Laboratory data

As measured, Ba3NbFe3Si2O14 (P321, by neutron diffraction, on a single crystal) is found to have a Néel temperature of 27 K.